First-principles data

Calculations on Li8InO6 in R-3 with r²SCAN yield a calculated energy band gap of 0.0 eV.
With r2SCAN+D3(BJ), we obtain for C9H5N in P-1, no. 2 (at 3 gigapascals) a calculated energy band gap of 3.0 eV.
Calculations on PdNi3GeSi3 in R3, no. 146 ([11-20] axis strained uniaxially by +2%) with r²SCAN yield a calculated energy band gap of 0.0 eV.
Calculations on Pb4Sn3Se2Te5 in R3m, no. 160 with HSE06 (remark: doubtful: the cell may not be fully relaxed) yield a calculated energy band gap of 0.6 eV.
Calculations on NbV5W4(110) surface in P4/mmm, no. 123 (thickness t = 4.3 Å) with PBEsol yield a calculated energy band gap of 0.0 eV.
Calculations on a sheet of SiBiTe3 in P-31m, no. 162 (1 ML) with HSE06+D3 yield a calculated energy band gap of 2.0 eV. In the lab, bulk SiBiTe3 (R-3) shows a band gap of 0.25 eV (infrared absorption edge).
Calculations on wurtzite-derived Mg2PN3 with DD-RSH-CAM yield a calculated energy band gap of 6.0 eV. As measured, it has a band gap of 5.0 eV (powder, diffuse reflectance).
Calculations on Mn2FeReO6 in P21/c, no. 14 with HSE06 yield a calculated energy band gap of 0.9 eV.
Calculations on Be2Ge2As3P in C2, no. 5 with HSE06 yield a calculated energy band gap of 1.3 eV.
With r²SCAN, we obtain for Ta3MoS6 in P6322, no. 182 a calculated energy band gap of 0.0 eV.
With HSE06+D3(BJ), we obtain for NbMoSe4 in P-3m1 (-3% uniaxial strain along [11-20]) a calculated energy band gap of 0.0 eV.
With PBEsol+DMFT, we obtain for Sc7Co2S2 in Imm2, no. 44 a calculated energy band gap of 0.0 eV.